Crystal & Space group & Case & Theory & Remark & top zone-centre optical mode [cm-1] & measured \\
\hline
YGe3 & I4/mmm & - & PBEsol & without LO-TO splitting & 200 & - \\
TiCoGe & P-62m & +2.4% biaxial strain in the (0001) plane & PBEsol & without LO-TO splitting & 310 & - \\
Hf2NiRh & P4/mmm & - & PET-OMat-S (machine-learned potential) & without LO-TO splitting & 159 & - \\
RhBr3 & C2/m & under an applied pressure of 1 GPa & HSE06+D3 & without LO-TO splitting & 274 & - \\
LiLaPtSn & F-43m & - & PBEsol & without LO-TO splitting & 290 & - \\
HfFeIr2 & P4/mmm & - & MACE-MPA-0 (machine-learned potential) & without LO-TO splitting & 199 & - \\
AgAsSe2 & P4mm & - & r²SCAN & has imaginary modes; without LO-TO splitting & 265 & - \\
CsAlSe3 & Cc & +1.6% (001) biaxial strain & PET-OMAD-S (machine-learned potential) & without LO-TO splitting & 393 & - \\
Al5O8 & P6_3mc & - & r²SCAN & without LO-TO splitting & 832 & - \\
Mg2ZrN2 & P-3m1 & under uniaxial strain of -1% in the [0001] direction & PBEsol & without LO-TO splitting & 483 & - \\
β-CsSnI3 & - & - & r²SCAN+rVV10 & has imaginary modes; without LO-TO splitting & 117 & - \\
AgGaTe2 & I-42d & under uniaxial strain of -2.25% in the [110] direction & PBEsol & without LO-TO splitting & 204 & - \\
Au2CuSb4 & R-3m & - & PBEsol & without LO-TO splitting & 161 & - \\
MgSiO3 & P2_1/m & - & SevenNet-0+D3(BJ) (machine-learned potential) & without LO-TO splitting & 1018 & MgSiO3 (R-3): highest zone-centre phonon = 802 cm⁻¹ (powder, 293 K, Raman spectroscopy) \\
AgAsO3 & R-3 & - & r²SCAN & without LO-TO splitting & 726 & - \\
CsCl-type PdLi & - & - & SevenNet-0 (machine-learned potential) & without LO-TO splitting & 318 & - \\
Sr6ScRu2O12 & C2/m & - & r²SCAN & without LO-TO splitting & 810 & - \\
alpha-KLuW2O8 & - & - & r²SCAN & without LO-TO splitting & 941 & - \\
YGaH6 & R-3m & - & r²SCAN & without LO-TO splitting & 1637 & - \\
AgCuHgPbTe4 & I-4 & in the unit cell of AgCuHgGeTe4 & r²SCAN & without LO-TO splitting & 198 & - \\
AlAsSiSe & P3m1 & uniaxial [11-20] strain of +2%, laterally clamped & HSE06+D3 & without LO-TO splitting & 501 & - \\
BiCuMo2O8 & P1 & - & r²SCAN & without LO-TO splitting & 856 & - \\
zinc-blende AlP & F-43m & uniaxial [111] strain of +3.6%, laterally clamped & PBEsol & without LO-TO splitting & 419 & unstrained AlP (zincblende, F-43m): zone-centre TO phonon = 54.5 meV, or 440 cm⁻¹ \\
Sn2PO4 & C2 & - & r²SCAN+rVV10 & has imaginary modes; without LO-TO splitting & 1007 & - \\